First-principles data

crystal; space group; theory; result; observed
NaMoSi2O6; P-1; r²SCAN; "theoretical density 4.09 g/cc; E_hull (compound itself excluded from the hull) 8 meV per atom; cohesive energy 5.91 eV per atom"; -
ZnGaInO4; R3m, no. 160; PBE0@PBE; "calculated width of the largest electronic gap close to E_F 3.880 eV; calculated highest occupied to lowest unoccupied eigenvalue gap 3.880 eV"; ZnGaInO4 (R-3m): band gap 3.27 eV (powder, optical gap)